Calculated properties

[r²SCAN+U] YMnFeO5 (Pbam): K_0 = 183 GPa
[r²SCAN+rVV10] calcium magnesium cadmium chloride (CaMgCdCl6) (No. 163): modulus of the magnesium nuclear quadrupole coupling e²Qq/h = 0.062 MHz, highest zero-field quadrupole resonance frequency of the Mg nuclei = 0.018 MHz, Cd-site V_zz = 1.13 ×10²¹ V/m², η of the EFG at Cd = 0.00, Cl-site V_zz = -7.88 ×10²¹ V/m², η of the EFG at Cl = 0.37
[r2SCAN] perovskite CaTcO3: average volume per atom = 11.6 Å3/atom; vs measured: volume = 11.53 Å³/atom (4 K, diffraction)
[HSE06] BaSbO2F (Cmcm): calculated E_gap = 4.00 eV
[r2SCAN] Gd5Sn4 intermetallic (No. 62): net magnetic moment μ = 4.22 μ_B/atom
[LDA] Al3PAsSb (No. 8) (remark: doubtful): directionally averaged hole effective mass (harmonic mean) = 0.412 m0
[r2SCAN] cadmium metaarsenate (No. 162): conduction-band density-of-states effective mass = 0.29 m0, 300 K effective density of conduction-band states N_C = 3.9e+18 per cm³, spacing of the two lowest CBs = 2.92 eV, hole mass = 2.1 m0, density of states effective mass of holes = 8.5 m0, N_V (300 K) = 6.3e+20 per cm³
[r²SCAN+U shifted to the HSE06 gap] cobalt indium fluoride (CoInF6) (No. 2): absorption threshold for vertical transitions at α = 1 μm⁻¹ = 4.15 eV, calculated offset of the absorption onset above the band gap = 0.15 eV, absorption threshold for vertical transitions at α = 10 μm⁻¹ = 5.06 eV, optical absorption coefficient for vertical transitions at a wavelength of 589 nm = 0.00 per μm, ideal solar cell efficiency η (thickness L = 0.5 μm, direct absorption) = 0.0 %
[r²SCAN+rVV10 with HSE06 band edges] NaCl-type TmN(100)/trirutile MgSb2O6(001) heterointerface, fit 2 (remark: 4f levels left out): valence band discontinuity ΔE_v (positive if higher in the film) = 1.96 eV, conduction band discontinuity ΔE_c (positive if higher in the film) = -0.377 eV
[r²SCAN+rVV10] lanthanum tin selenide (La2SnSe) (No. 141): imaginary part of the interband dielectric function at 0.5 eV = 25, imaginary part of the interband dielectric function at 0.75 eV = 20, imaginary part of the interband dielectric function at 1 eV = 17, imaginary part of the interband dielectric function at 1.25 eV = 15, imaginary part of the interband dielectric function at 1.5 eV = 12, imaginary part of the interband dielectric function at 2 eV = 8.8
[r2SCAN] manganese chromium selenide (Mn3CrSe6) (No. 148): K_0 = 51 GPa
[HSE06] A-type lanthanum oxide, Al_{La}–V_{La} pair (remark: the host may rearrange around Al_La–v_La(-1); Al_La–v_La can rearrange into a lower defect): magnetic moment (q = -1) = 0 Bohr magnetons